DFT results

We ran r2SCAN+rVV10 on Fe₃GeO₄ (I4̄2m) (constrained to the Cu₃GeO₄ lattice) and found that its calculated band gap is 0.0 eV. We ran r2SCAN on Zn3V2O8 (P4332) and found that its calculated band gap is 3.0 eV. In the lab, Zn3V2O8 (Cmce) shows a band gap of 2.96 eV (powder, UV-vis absorption edge with integrating sphere). When ReCoB (Pnma) is calculated with r2SCAN, the calculated band gap is 0.0 eV. When Sr3Fe2RuO9 (P-3m1) is calculated with HSE06, the calculated band gap is 0.0 eV. When Fr2KTmCl6 (Fm-3m) is calculated with HSE06 (remark: 4f levels left out), the calculated band gap is 6.4 eV. We ran HSE06 on C₁₀H₄I₂ (P2₁/c) and found that its calculated band gap is 3.4 eV. We ran HSE06 on Ti4MoAl (P4/mmm) and found that its calculated band gap is 0.0 eV. When GaAl₆BN₈ (F4̄3m) (at 1.5 GPa) is calculated with HSE06, the calculated band gap is 4.5 eV. We ran HSE06 on Li₂CeAcTe₄ (P2/m) and found that its calculated band gap is 1.7 eV. We ran HSE06 on In₃Au₃AlAs₇ (R3m) (constrained to the In₃Ga₃AlAs₇ lattice) and found that its calculated band gap is 0.0 eV. We ran HSE06 on C₅H₅NO₅S (P2₁2₁2₁) and found that its calculated band gap is 6.2 eV. When MnRh3Ga2 (P-3m1) (spins parallel) is calculated with rev-vdW-DF2, the calculated band gap is 0.0 eV. We ran RS-DDH on AlAs (-3% strain applied along the [110] axis) and found that its calculated band gap is 1.9 eV. Experiment gives unstrained AlAs (F-43m) a band gap of 2.16 eV (approximate). When CaMgZn2Se4 (Amm2) is calculated with DD-RSH-CAM, the calculated band gap is 3.3 eV. When lacunar spinel GaV₄Se₈ (F4̄3m) is calculated with rev-vdW-DF2, the calculated band gap is 0.0 eV. As measured, it has a band gap of 0.17 eV (cubic lacunar spinel, single crystal, 300 K, infrared reflectivity). When GeSbTe₃ (P2₁/m) is calculated with HSE06, the calculated band gap is 0.0 eV.